Simulation summary

| Formula | Symmetry | Method | Remark | Result | observed |
|---|---|---|---|---|---|
| OsVO4 | I41md | r2SCAN+U | - | largest atomic magnetic moment 1.03 Bohr magnetons; net magnetization 0.00 T; lowest energy among non-FM spin configurations, referenced to FM -25.1 meV per magnetic atom | - |
| Tc$_{2}$MnSi | Fm$\bar{3}$m | r2SCAN | - | largest atomic magnetic moment 2.59 Bohr magnetons; net magnetization 0.00 T; modulus of the electron spin polarization P(E$_{F}$) 0.00 %; lowest energy among non-FM spin configurations, referenced to FM -60 meV per magnetic atom | - |
| SrV$_{2}$O$_{4}$Se$_{2}$ | C2/m | r2SCAN | - | largest atomic magnetic moment 0.71 Bohr magnetons; net magnetization 0.00 T; lowest energy among non-FM spin configurations, referenced to FM -4 meV per magnetic atom | - |
| MgHfMn2 | Cm | r2SCAN | - | largest atomic magnetic moment 3.95 Bohr magnetons; net magnetization 0.00 T; modulus of the electron spin polarization P(E$_{F}$) 0.00 % | - |
| Mn$_{5}$Ga | Cmmm | r2SCAN | - | largest atomic magnetic moment 3.82 Bohr magnetons; lowest energy among non-FM spin configurations, referenced to FM -146 meV per magnetic atom | - |
| TlBa2Cr2F11 | I4/mmm | r2SCAN+U | - | largest atomic magnetic moment 2.38 Bohr magnetons; net magnetization 0.00 T; lowest energy among non-FM spin configurations, referenced to FM -12 meV per magnetic atom | - |
| orthorhombic MnCoSi | Pnma | r2SCAN | - | largest atomic magnetic moment 3.37 Bohr magnetons; net magnetization 1.28 T; modulus of the electron spin polarization P(E$_{F}$) 5 %; lowest energy among non-FM spin configurations, referenced to FM 78 meV per magnetic atom | ordered moment 2.2 μB (powder, for Mn, neutron diffraction) |
| Na2RhSnO6 | P2_1/c, No. 14 | r2SCAN | - | largest atomic magnetic moment 1.15 Bohr magnetons; net magnetization 0.00 T; lowest energy among non-FM spin configurations, referenced to FM -29 meV per magnetic atom | - |
| AgGe$_{2}$Si$_{21}$O$_{48}$ | P1 | r2SCAN | the magnetic order is undecided | largest atomic magnetic moment 0.80 Bohr magnetons; net magnetization 0.04 T; lowest energy among non-FM spin configurations, referenced to FM 0.0 meV per magnetic atom | - |
| Cr$_{2}$Se$_{3}$ | Pbcn | r2SCAN+rVV10 | - | largest atomic magnetic moment 2.94 Bohr magnetons; net magnetization 0.73 T; lowest energy among non-FM spin configurations, referenced to FM 22.5 meV per magnetic atom | Cr2Se3 (R-3): ordered moment 2.6 μB (for Cr, 6.5 K, quoted from the magnetic structure study of Adachi et al.) |
| CuNiCoSnS$_{4}$ | I$\bar{4}$ | r2SCAN+rVV10 | - | largest atomic magnetic moment 2.15 Bohr magnetons; lowest energy among non-FM spin configurations, referenced to FM -23 meV per magnetic atom | - |
| Mn3GeAs4 | I-42m | r2SCAN | - | largest atomic magnetic moment 4.07 Bohr magnetons; net magnetization 0.80 T; modulus of the electron spin polarization P(E$_{F}$) 88 %; lowest energy among non-FM spin configurations, referenced to FM 55 meV per magnetic atom | - |
| LiMnVO$_{4}$ | Cmcm | r2SCAN+U | - | largest atomic magnetic moment 4.19 Bohr magnetons; net magnetization 0.00 T; lowest energy among non-FM spin configurations, referenced to FM -10 meV per magnetic atom | - |
| Cs$_{2}$TlNiCl$_{6}$ | P4/mmm | r2SCAN+rVV10 | - | largest atomic magnetic moment 1.51 Bohr magnetons; net magnetization 0.00 T; lowest energy among non-FM spin configurations, referenced to FM -58 meV per magnetic atom | - |
| HfMnFe$_{4}$ | F$\bar{4}$3m | r2SCAN | - | largest atomic magnetic moment 3.61 Bohr magnetons; net magnetization 1.67 T; modulus of the electron spin polarization P(E$_{F}$) 3 %; lowest energy among non-FM spin configurations, referenced to FM 131 meV per magnetic atom | - |
| LaBiFe$_{2}$O$_{6}$ | R3 | r2SCAN | - | largest atomic magnetic moment 3.79 Bohr magnetons; net magnetization 0.00 T; lowest energy among non-FM spin configurations, referenced to FM -308 meV per magnetic atom | - |